Computed values

Formula; Space group; System; Method; Remark; Result; measured
Ga3Hf2(010) surface; Fdd2; Ga termination above Hf and, on the other side, Hf termination above Ga; r2SCAN; -; "surface energy averaged over both terminations 1.95 J m⁻²; average tensile surface stress (τ11 + τ22)/2 1.8 N/m"; -
Zn5S3SeTe; R3m; +1.5% (10-10) biaxial strain; r2SCAN; -; lowest zone-centre optic mode frequency (negative when imaginary) 37.18 cm⁻¹; -
ReFe4; I4/mmm; -; r2SCAN; -; formation energy 0.02 eV per atom; -
Te7S2; C2; temperature: 300; r2SCAN+rVV10; -; "largest eigenvalue of κ_lat (r2SCAN, phonon BTE, T = 300 K) 1.47 W/mK; average lattice thermal conductivity κL at 300 K without isotope scattering (Boltzmann transport equation, r2SCAN) 1.11 W/mK; fractional four-phonon contribution to the inverse lifetime of heat-carrying phonons at 300 K from Boltzmann transport theory at the r2SCAN level 7.6 %; phonon mean free path at which the normalized cumulative κL reaches 0.5 (BTE with r2SCAN, T = 300 K) 18.7 nm; lattice thermal conductivity κa at 300 K from r2SCAN BTE calculations 0.83 W/mK; lattice contribution to the thermal conductivity along b at 300 K (Boltzmann transport, r2SCAN meta-GGA) 1.01 W/mK"; -
CrCuSrS3; P21/m; uudd state; LDA; -; "highest spin magnetic moment among all atomic sites 2.752 Bohr magnetons; energy relative to the ferromagnetically initialized state 42.35 meV per Cr atom"; -
TiHfSbAs; P-3m1; -; r2SCAN; -; "average Hf Bader charge 1.58 e; average Ti Bader charge 1.38 e; average Sb Bader charge -1.24 e; average As Bader charge -1.72 e"; -
In5NiY; P4/mmm; -; r2SCAN; -; V/N 22.3 Å³/atom; -
In2HgTe2; P21/m; -; HSE06; -; theoretical energy gap 0.00 eV; -
Ir3ReMo2; Pmma; -; r2SCAN; -; "ρ_calc 18.14 g/cm3; energy relative to the most stable decomposition products 0 meV per atom; cohesive energy (E_coh) 7.00 eV per atom; DOS at the Fermi level 0.52 per eV per atom"; -
C18H26MgN8O10S2; P-1; -; HSE06; -; theoretical energy gap 4.44 eV; -
Pt3Zn3Ta2; Pmm2; 1/1 SL; r2SCAN; -; average distance between Pt and its 12 nearest neighbours 2.788 Å; -
defect zinc-blende Si3P4; -; -; PBEsol; -; "Hill shear modulus 56.33 GPa; VRH Young's modulus 134.9 GPa; elastic constant C11 128.4 GPa; elastic constant C12 47.20 GPa; elastic constant C44 70.13 GPa"; -
LiBC4N4; P-43m; -; r2SCAN; -; "B/G ratio 5.36; longitudinal acoustic velocity 5.53 km/s; vt 2.14 km/s; Debye velocity 2.43 km/s; Debye temperature θD 283 K; lower limit of lattice thermal conductivity 0.84 W/mK"; -
In4N2PAs; P3m1; -; PET-OMat-S (machine-learned potential); -; lowest zone-centre optic mode frequency (negative when imaginary) 36.40 cm⁻¹; -
YPt2Sn; P63/mmc; -; r2SCAN; -; formation energy -1.10 eV per atom; -
V5Se4; C2/m; -; r2SCAN; -; "average linear coefficient of thermal expansion (CTE) at 100 K 8.0 10⁻⁶/K; average linear coefficient of thermal expansion (CTE) at 200 K 12.0 10⁻⁶/K; average linear coefficient of thermal expansion (CTE) at 300 K 13.1 10⁻⁶/K; average linear coefficient of thermal expansion (CTE) at 400 K 13.5 10⁻⁶/K; average linear coefficient of thermal expansion (CTE) at 500 K 13.7 10⁻⁶/K; average linear coefficient of thermal expansion (CTE) at 700 K 13.8 10⁻⁶/K"; -
HfZr3Bi2P2; P3m1; -; r2SCAN; -; "free-carrier plasma energy without interband screening 2.41 eV; lowest principal unscreened plasma frequency 2.22 eV; energy of the lowest plasmon mode 18.10 eV; solar absorptance of an opaque sample 48 %; luminous transmittance of a 10 nm thick film 26 %; spectral extent of optical hyperbolicity 0.00 eV"; -
Ag2YSi2; I4/mmm; -; r2SCAN; -; "electric field gradient Vzz at Y 2.32 ×10²¹ V/m²; Y quadrupolar asymmetry parameter ηQ 0.00; electric field gradient Vzz at Ag -3.53 ×10²¹ V/m²; Ag quadrupolar asymmetry parameter ηQ 0.00; electric field gradient Vzz at Si 0.55 ×10²¹ V/m²; Si quadrupolar asymmetry parameter ηQ 0.00"; -
MgBa2C6O6N6; R-3; Mg vacancy defect, in equilibrium with the host's decomposition products; r2SCAN with HSE06 band edges; further charges may be stable; "ΔEf(q = -1) with the Fermi energy at the VBM 7.28 eV; ΔEf(q = -2) with the Fermi energy at the VBM 8.84 eV"; -
Cs3Al2F9; P63/mmc; -; HSE06; -; "theoretical direct gap Eg^dir 9.36 eV; theoretical Eg (with SOC) 9.20 eV"; -
TiCrZnS4; Imma; absolute temperature 300 K; r2SCAN; -; "50% quantile of the κL-weighted phonon frequency distribution 51 cm⁻¹; 90% quantile of the κL-weighted phonon frequency distribution 135 cm⁻¹"; -
Hf2TiCr2N5; Imm2; -; SevenNet-0 (machine-learned potential); -; V/N 10.3 Å³/atom; -
Ba3Rh4Ge4; I-43m; neutral Ge vacancy, Ge-rich; r2SCAN; -; defect formation energy 1.89 eV; -
CuRhSc3; Cmcm; -; r2SCAN; -; "electric field gradient Vzz at Rh 1.19 ×10²¹ V/m²; Rh quadrupolar asymmetry parameter ηQ 0.11; electric field gradient Vzz at Cu 0.19 ×10²¹ V/m²; Cu quadrupolar asymmetry parameter ηQ 0.36; magnitude of the Cu quadrupole coupling constant 0.988 MHz; highest Cu NQR frequency 0.505 MHz"; -
Ni2P2O7; C2/m; -; r2SCAN+U and HSE06; -; static dielectric constant ε0 8.2; -
RhK3O3; P-1; -; r2SCAN; -; "electron effective mass for density of states calculations 5.3 m0; effective density of states in the conduction band at 300 K 3e+20 cm^-3; energy separation between the two lowest conduction bands 0.15 eV; mdh* 24 m0; valence band effective density of states Nv at 300 K 3e+21 cm^-3; splitting of the top two valence bands 0.01 eV"; -
monoclinic Cu2SiS3; Cc; -; r2SCAN; signs depend on the cell's orientation; "piezoelectric stress constant (e11) 0.14 C/m²; piezoelectric stress constant (e12) -0.05 C/m²; piezoelectric stress constant (e13) -0.03 C/m²; piezoelectric stress constant (e15) 0.05 C/m²; piezoelectric stress constant (e24) 0.06 C/m²; piezoelectric stress constant (e26) -0.08 C/m²"; -
zinc-blende ZnS; -; temperature: 300; HSE06; -; "κph at 300 K along the most thermally conductive direction, from the BTE at the HSE06 level 35.47 W/mK; average lattice thermal conductivity without isotope scattering at 300 K from the Boltzmann transport equation using HSE06 39.53 W/mK; Γ_4ph/Γ_total of heat-carrying modes (300 K, BTE, HSE06) 17.4 %; phonon mean free path at which the normalized cumulative κL reaches 0.5 (BTE with HSE06, T = 300 K) 303.3 nm; κL along a at 300 K (HSE06, BTE) 35.47 W/mK; κL along b at 300 K (BTE, HSE06) 35.47 W/mK"; thermal conductivity 0.27 W/(cm K) (cubic, 300 K)
SrYSi4N7; P63mc; -; r2SCAN; -; bulk modulus B0 185 GPa; -
Ga4Y3La; P4/mmm; -; r2SCAN; -; "L* value 84; CIELAB a* -1; CIELAB b* -1; CIELAB chroma C* 1"; -
3R-WS2; R3m; strained +3% in shear between [1-100] and [11-20]; rev-vdW-DF2; -; "lowest zone-centre optic mode frequency (negative when imaginary) 288.3 cm⁻¹; directionally averaged lattice thermal conductivity κL at 300 K 120.2 W/mK; lattice thermal conductivity κ⊥ (normal to c) at 300 K 178.7 W/mK; orientation-averaged phonon thermal conductivity at 300 K for isotopically pure material 160.5 W/mK"; unstrained WS2 (P63/mmc): thermal conductivity 53 W/(m K) (bilayer), thermal conductivity 124 W/(m K) (in the basal plane, 295 K)
NpTl9Te6; I4/m; -; r2SCAN+rVV10; -; V/N 32.7 Å³/atom; -